Calculated properties

ScAl3(111) deposited on TaGe2(0001)
functional: r²SCAN+rVV10
work of interfacial separation: 2.97 J/m2
closest atomic contact across the interface: 2.68 Å
contact potential difference: -0.161 eV

O16W3Zn10 (space group P3), treated as non-magnetic
functional: r2SCAN
calculated minimum direct band gap: 0.73 eV

Al2Ba3Te6 (space group C2/c)
functional: r²SCAN+rVV10
convex hull distance ΔE_hull: 28 meV per atom
cohesive energy (E_coh): 4.07 eV/atom
crystal density: 5.04 g/cm3
SOC-corrected formation energy: -1.407 eV/atom

mercury indium sulfide (space group R-3m)
functional: HSE06+D3
average volume per atom: 24 Å3/atom
observed: HgIn2S4 (Fd-3m): volume 22.57 Å³/atom (diffraction)

magnesium cyanamide (space group P63/mmc), interstitial Cu atom
functional: r²SCAN with HSE06 band edges
remark: further charges may be stable
emission linewidth at room temperature for hole capture by the -1 charge state: 0.81 eV

double perovskite La2LiO6Ru, (001)-plane biaxial strain: +1.2%
functional: HSE06
calculated band gap E_g: 2.3 eV

RhS2SeY4 (space group P2/m)
functional: r2SCAN
distance between the nearest yttrium and rhodium atoms: 2.75 Å
distance between the nearest yttrium and sulfur atoms: 2.77 Å
distance between the nearest yttrium and selenium atoms: 2.88 Å

BiIn3Te6 (space group P21/m), missing Te atom, Wyck. 2e, frac. coords 0.21 0.25 0.57, defect's lowest-energy growth limit
functional: r²SCAN+rVV10 with HSE06 band edges
remark: further charges may be stable
defect formation energy of the 0 charge state for E_F at the valence band edge: 0.96 eV